Q: What does r2SCAN give for BaAu<sub>4</sub>Sn<sub>12</sub> (No. 204) (remark: metallic, and in good metals electrons carry most of the heat)?
A: The bulk over shear modulus is 2.46, the longitudinal sound speed is 3.46 km/s, the transverse sound speed is 1.77 km/s, the mean sound speed is 1.99 km/s, the Debye temperature is 198 K and the minimum lattice thermal conductivity is 0.44 W/(m K).

Task: estimate the r2SCAN result for Ba<sub>8</sub>In<sub>2</sub>Ga (No. 12) (remark: metallic, and in good metals electrons carry most of the heat).
Answer: bulk over shear modulus 1.57, longitudinal sound speed 2.42 km/s, transverse sound speed 1.42 km/s, mean sound speed 1.57 km/s, Debye temperature 131 K and minimum lattice thermal conductivity 0.23 W/(m K)

Q: What does r2SCAN give for Ir<sub>3</sub>Te<sub>2</sub>Se<sub>4</sub> (No. 12) (remark: metallic, and in good metals electrons carry most of the heat)?
A: The bulk over shear modulus is 1.88, the longitudinal sound speed is 4.29 km/s, the transverse sound speed is 2.39 km/s, the mean sound speed is 2.66 km/s, the Debye temperature is 288 K and the minimum lattice thermal conductivity is 0.67 W/(m K).

Q: What does r2SCAN+rVV10 give for SrGe2As2 (P42mc)?
A: The bulk over shear modulus is 1.81, the longitudinal sound speed is 4.28 km/s, the transverse sound speed is 2.42 km/s, the mean sound speed is 2.69 km/s, the Debye temperature is 274 K and the minimum lattice thermal conductivity is 0.59 W/(m K).

Measurements on CuCrSe2 (R3m) find a Debye temperature of 198 K (polycrystal, from elastic constants, from pulse-echo speeds of sound at room temperature).
Q: What does r2SCAN give for CuCrSe2 (R3m)?
A: The bulk over shear modulus is 2.27, the longitudinal sound speed is 4.72 km/s, the transverse sound speed is 2.49 km/s, the mean sound speed is 2.78 km/s, the Debye temperature is 310 K and the minimum lattice thermal conductivity is 0.76 W/(m K).

Task: estimate the r2SCAN result for La8Au2Si (C2/m) (remark: metallic, and in good metals electrons carry most of the heat).
Answer: bulk over shear modulus 2.27, longitudinal sound speed 2.75 km/s, transverse sound speed 1.45 km/s, mean sound speed 1.62 km/s, Debye temperature 154 K and minimum lattice thermal conductivity 0.32 W/(m K)

Q: What does r2SCAN+rVV10 give for C12H24N10O8Zn (P-1)?
A: The bulk over shear modulus is 3.24, the longitudinal sound speed is 4.51 km/s, the transverse sound speed is 2.11 km/s, the mean sound speed is 2.37 km/s, the Debye temperature is 340 K and the minimum lattice thermal conductivity is 1.1 W/(m K).

Task: estimate the r2SCAN result for La2Pt4GeSi3 (P-4m2) (remark: metallic, and in good metals electrons carry most of the heat).
Answer: bulk over shear modulus 2.78, longitudinal sound speed 4.52 km/s, transverse sound speed 2.23 km/s, mean sound speed 2.50 km/s, Debye temperature 281 K and minimum lattice thermal conductivity 0.71 W/(m K)